Computed values

Q: What does r2SCAN give for Y2O3 [R3]?
A: The E_compound − E_competing phases is 301 meV per atom.

Q: What does r2SCAN give for La1 N3 Ta1 [Cm] (600 K)?
A: The third-order anharmonic force in classically sampled thermal configurations as a percent of the harmonic force is 19, the Γ_4ph as a percentage of Γ_total for heat-carrying phonons is 7 and the tunnelling contribution as a percentage of thermal conductivity is 12.

Task: estimate the r²SCAN+U result for KNpGeBr6 [P-31c].
Answer: magnetic polarization J 0.14 T

Task: estimate the HSEsol result for columbite-type SnO2 (under uniaxial strain of -2.4% in the [001] direction).
Answer: calculated energy gap 3.16 eV
Experimentally, SnO2 (Pbcn) has a band gap of 3.74 eV (film, optical transmission).

Task: estimate the r2SCAN result for Al3 Cr1 S6 [R3].
Answer: distance to the convex hull 38 meV per atom, cohesive energy (E_coh) 4.37 eV/atom and density 3.06 g/cm³

Q: What does r2SCAN give for O9 Ra3 Re2 [R-3m]?
A: The density of states at the Fermi level is 0.22 per eV per atom.

Task: estimate the r²SCAN+rVV10 result for TlPuCl4 [C2/c].
Answer: magnetic moment on the plutonium atom 4.68 μ_B

Task: estimate the r2SCAN result for Ca2ScTaN4 [P2/m].
Answer: K0 183 GPa